Simulation summary

r²SCAN shifted to the HSE06 gap run on MgMoO4 (P2/c) finished: n(589 nm) nearly ⊥ ab = 2.22, refractive index n along [010] at λ = 589 nm = 2.26, index of refraction at 589 nm along a principal axis tilted 7° from a = 2.27; vs expt.: MgMoO4 (C2/m): refractive index 1.82 (powder, at 589 nm, least principal value, grain immersion in white light)
DFT-r2SCAN run on ZnHfN2 (I-42d) finished: D_calc = 8.407 g/cc, ⟨dNN⟩ = 2.053 Å, unit cell dimension a = 4.700 Å, lattice constant c = 9.724 Å, shortest Zn–X distance (X any atom) = 2.071 Å
DFT-r2SCAN run on Ba6Ag3Ge5 (Cm) finished: number of electrons in occupied 4p states per Ge atom = 3.7, barycentre of the filled part of the Ge 4p band referenced to the Fermi energy = -1.66 eV
r²SCAN+rVV10 run on GeTe(100) (Fm-3m) grown on BaO2(001) (I4/mmm) finished: W_sep = 0.407 J/m2, shortest distance across the interface = 2.99 Å, interfacial dipole shift = 0.382 eV
DFT-r2SCAN run on γ-CaSO4 (P6222) finished: non-SOC r2SCAN band gap = 6.54 eV
DD-RSH-CAM run on β-Ga2O3, arsenic substituting for gallium (As(Ga)), Wyckoff position 4i (0.34, 0, 0.19) (remark: further charges may be stable) finished: transition level (2+/0) above Ev = 4.09 eV, transition level (2+/0) below Ec = 1.64 eV
DFT-r2SCAN run on Fe5Pd (P4/nmm) (remark: the magnetic order is undecided) finished: net magnetization = 0.00 μ_B/atom
DFT-r2SCAN run on InGa2Sn (Cmcm) finished: Bader volume averaged over In sites = 24.5 Å^3, Bader volume averaged over Ga sites = 20.5 Å^3, Bader volume averaged over Sn sites = 26.5 Å^3
HSE06 with spin–orbit coupling run on Cu4CdZnSn2S8 (P-42m) finished: intrinsic Seebeck coefficient at 600 K = -576 uV/K, intrinsic Seebeck coefficient at 900 K = -365 uV/K
optB86b-vdW run on FeSe (P63/mmc) (remark: doubtful) finished: V/N = 15.4 A^3/atom; vs expt.: volume 17.02 Å³/atom (diffraction)
r²SCAN+U run on SrScPuO6 (P-31c) finished: theoretical min. direct gap = 2.18 eV, theoretical fundamental gap including spin–orbit effects = 1.80 eV
SevenNet-0 (machine-learned potential) run on Co2FeAl (Fm-3m), [111] axis strained uniaxially by +0.75% finished: V/N = 11.6 A^3/atom